Computed values

Au₂PtPdCa₄P₄ [Imm2, No. 44] by HSE06 => V/N 20.5 Å^3/atom
Ag₇NbS₆O₂₄ [R3̄, No. 148] by r²SCAN => V/N 13.7 Å^3/atom
BeB12N2 [R-3m] by r²SCAN+rVV10 => V/N 7.2 Å^3/atom
Sn₈PtIr₃ [Pm3̄m, No. 221] by SevenNet-l3i5 (machine-learned potential) => V/N 22.5 Å^3/atom
BiSn₄Ba₃ [I4/mcm, No. 140] by r²SCAN => V/N 36.3 Å^3/atom
K2CrNpSe4 [P2/m] by r²SCAN+rVV10 => V/N 26.9 Å^3/atom
In₃Ba₉N₂ [P3̄m1, No. 164] by r²SCAN => V/N 38.5 Å^3/atom
BaCuScSe3 [Cmcm] by r²SCAN => V/N 24.1 Å^3/atom
ordered CuIn₀.₅Al₀.₅O₂ [P2/m, No. 10] by PBEsol+D3(BJ) => V/N 11.5 Å^3/atom
Ag₄Pd₄Mg [I4/mmm, No. 139], +3% (110) biaxial strain by GGA-PBEsol => V/N 15.8 Å^3/atom
VCoY₂N₄ [P1̄, No. 2], nonmagnetic calculation by r²SCAN => V/N 11.6 Å^3/atom
Au₃Fe [Pmmn, No. 59] by GGA-PBEsol => V/N 15.9 Å^3/atom
ilmenite SnZnO₃, uniaxial strain ∥ [0001]: +3.6% by r²SCAN => V/N 11.6 Å^3/atom
Nb4CoRu3Al2 [C2] by GGA-PBEsol => V/N 15.6 Å^3/atom
YB₄ [P4/mbm, No. 127] by r²SCAN => V/N 10.1 Å^3/atom; vs measured: volume 10.16 Å³/atom (diffraction)
CaMgIn2 [Fm-3m] by r²SCAN => V/N 25.2 Å^3/atom
FeNaIO₆ [P312, No. 149] by r²SCAN => V/N 12.5 Å^3/atom
Ti2S3 [R-3], -1.5% uniaxial strain along [11-20] by HSE06 => V/N 17.2 Å^3/atom
fergusonite NbTmO₄ by r²SCAN => V/N 11.8 Å^3/atom
CuCoTi₆ [I4/mmm, No. 139] by r²SCAN => V/N 15.2 Å^3/atom
ZnCd₂Sb₂ [P3m1, No. 156] by SCAN+rVV10 => V/N 24.9 Å^3/atom
PdIrLa [Imma, No. 74], +4.5% (001) biaxial strain by CHGNet 0.3.0 (machine-learned potential) => V/N 20.3 Å^3/atom
AlGaBa₂Te₅ [Cmc2₁, No. 36] by r²SCAN+rVV10 => V/N 33.9 Å^3/atom
InZnY₂ [Fm3̄m, No. 225], +0.5% (110) biaxial strain by r²SCAN+SOC => V/N 24.9 Å^3/atom
C₁₅H₂₁NO₂ [P1̄, No. 2] by r²SCAN+rVV10 => V/N 8.0 Å^3/atom
PtCo₂PdGe₂ [P3m1, No. 156] by HSE06 => V/N 13.5 Å^3/atom
WTl₂Br₆ [Fm3̄m, No. 225] by HSE06 => V/N 31.6 Å^3/atom
CH₇N₃O₄S [P2₁/c, No. 14] by r²SCAN+rVV10 => V/N 8.7 Å^3/atom; vs measured: volume 9.35 Å³/atom (diffraction)
As2OS2 [Cmc21] by HSE06+D3(BJ) => V/N 19.0 Å^3/atom
kesterite ZnAg₂SiS₄, uniaxial strain ∥ [110]: +0.8% by r²SCAN => V/N 20.8 Å^3/atom
Ba2Rh [P42/mnm] by GGA-PBEsol => V/N 38.4 Å^3/atom
AmFeCaO₄ [Cmc2₁, No. 36] by r²SCAN+U => V/N 12.8 Å^3/atom